{"compound": "NbCa2O3N", "space_group": "Cmc21, no. 36", "method": "r2SCAN", "powder d [pm/V]": 9.76, "largest d with pump and harmonic polarised alike [pm/V]": 21.4, "Miller ratio [pm/V]": 0.236}
{"compound": "beta-PbF2", "method": "vdW-DF2", "elastic constant C33 [GPa]": 98.1, "elastic constant C44 [GPa]": 20.0, "elastic constant C66 [GPa]": 20.0, "observed": "C44 24.54 GPa (cubic, single crystal, 300 K)"}
{"compound": "Gd2Sn2O7 (110) (Fd-3m) on top of SrZrN2 (10-14) (R-3m)", "method": "r²SCAN+rVV10 with HSE06 band edges", "remark": "4f levels left out", "valence offset (film less substrate) [eV]": -3.39, "conduction offset (film less substrate) [eV]": 0.02}
{"compound": "rock-salt NaI", "method": "rVV10", "remark": "without LO-TO splitting", "highest zone-center phonon [cm-1]": 119, "observed": "NaI (Fm-3m): highest zone-centre phonon 115 cm⁻¹ (film, far-infrared transmission)"}
{"compound": "La9O20", "space_group": "Cm, no. 8", "method": "r2SCAN", "formation energy [eV/atom]": -2.88}
{"compound": "ordered Na1.5Li0.5NpTe3", "space_group": "C2/m, no. 12", "system": "237Np Mössbauer spectroscopy", "method": "r²SCAN+rVV10", "isomer shift against NpAl2 (Np) [mm/s]": 7}
{"compound": "Bi2Ba2O7", "space_group": "Imma, no. 74", "method": "SevenNet-l3i5 (machine-learned potential)", "lowest optical phonon at the zone centre (negative if imaginary) [cm⁻¹]": 36.14}
{"compound": "ScY3Se4", "space_group": "Cmmm, no. 65", "method": "r2SCAN", "width of hyperbolic range [eV]": 0.00, "mean interband ε2 from 800 to 2500 nm": 3.5}
{"compound": "W2CuLaO8", "space_group": "P-1, no. 2", "method": "r2SCAN", "strongest infrared line [cm-1]": 589, "strongest infrared line's intensity [km/mol]": 1455, "total infrared intensity [km/mol]": 10594, "highest polar longitudinal frequency [cm-1]": 953}
{"compound": "TaBiO4", "space_group": "I41/a, no. 88", "method": "r2SCAN", "static dielectric constant": 38.0, "observed": "TaBiO4 (phase not stated): static permittivity 43.5 (ceramic, at microwave frequency)"}
{"compound": "ordered Hf0.5Ti0.5Ni", "space_group": "P21/m, no. 11", "system": "(010)-oriented surface, film thickness 4.0 Å", "method": "r2SCAN", "work function [eV]": 4.19}
{"compound": "TaMnCoAl", "space_group": "F-43m", "system": "at 300 K", "method": "r2SCAN", "median free path (heat carriers) [nm]": 130, "median speed (heat carriers) [km/s]": 3.5, "median lifetime (heat carriers) [ps]": 34}
{"compound": "spinel Co3S4", "method": "vdW-DF2", "lattice constant a [Å]": 9.734, "observed": "a = 9.4 Å (spinel)"}
{"compound": "Y2MnNi4Sb3", "space_group": "P-4m2", "method": "PBEsol", "transverse speed of sound in a polycrystal [km/s]": 2.049, "elastic Debye temperature [K]": 264.4}
{"compound": "BaSrRhO3", "space_group": "C2/m", "system": "at 300 K", "method": "r2SCAN", "remark": "metallic, and in good metals electrons carry most of the heat; the lattice part leaves out scattering by electrons, so may be too high", "lattice thermal conductivity within one 100 nm grain (a) [W/(m K)]": 2.8, "lattice thermal conductivity within one 100 nm grain (b) [W/(m K)]": 5.4, "lattice thermal conductivity within one 100 nm grain (c) [W/(m K)]": 2.6}
{"compound": "BaMg2Bi2 (0001) (P-3m1) deposited on SiO2 (10-11) (P3221), fit 3", "method": "r²SCAN+rVV10", "shortest distance across [Å]": 1.83}
{"compound": "Si", "system": "Fe_i diffusion, singly positive, unpaired electrons: 3", "method": "r2SCAN", "remark": "The lowest form's or the saddle's largest moves, in the smaller cell and then in HSE06, add up to over 0.8 Å, so HSE06's value is less sure", "migration barrier (in all three dimensions) [eV]": 0.60}
{"compound": "Zr3O3N2", "space_group": "Cm, no. 8", "method": "r2SCAN", "electron Frohlich coupling": 2.26, "electron polaron binding [meV]": 196, "hole Frohlich coupling": 2.32, "hole polaron binding [meV]": 203, "mean longitudinal polar phonon [meV]": 85}
{"compound": "ordered Mg0.5Zn1.5Ir", "space_group": "Cmmm, no. 65", "method": "r2SCAN", "states at the Fermi level per eV per atom of its element (Ir 5d)": 0.32, "states at the Fermi level per eV per atom of its element (Zn 3d)": 0.011}
{"compound": "PtCo4Ni3", "space_group": "P3m1", "method": "PBEsol", "elastic constant C13 [GPa]": 134.6, "elastic constant C33 [GPa]": 423.1, "elastic constant C44 [GPa]": 81.99, "largest spin moment on one atom [μB]": 1.723, "Poisson's ratio (Hill average)": 0.305, "longitudinal speed of sound in a polycrystal [km/s]": 5.831}
{"compound": "Au15Pd", "space_group": "P-6m2, no. 187", "method": "r2SCAN", "mean Bader charge (Pd) [e]": 0.07, "mean Bader charge (Au) [e]": 0.00}
{"compound": "Al3NiPtZnZr3", "space_group": "P-6, no. 174", "method": "PBEsol", "lowest optical phonon at the zone centre (negative if imaginary) [cm⁻¹]": 107.5}
{"compound": "NiPtAl2", "space_group": "P4/mmm", "method": "r2SCAN", "interband ε2 (0.5 eV)": 25, "interband ε2 (0.75 eV)": 24, "interband ε2 (1 eV)": 13, "interband ε2 (1.25 eV)": 6.1, "interband ε2 (1.5 eV)": 6.2, "interband ε2 (2 eV)": 8.0}
{"compound": "amorphous Al0.5N0.5", "system": "Cl_N, mean across sites", "method": "HSE06", "remark": "this method failed its lab check in oxides; a learned potential made the glass; the carrier often lies away from the defect", "transition level above valence band (+2/0) [eV]": 2.31, "transition level below conduction band (+2/0) [eV]": 1.21}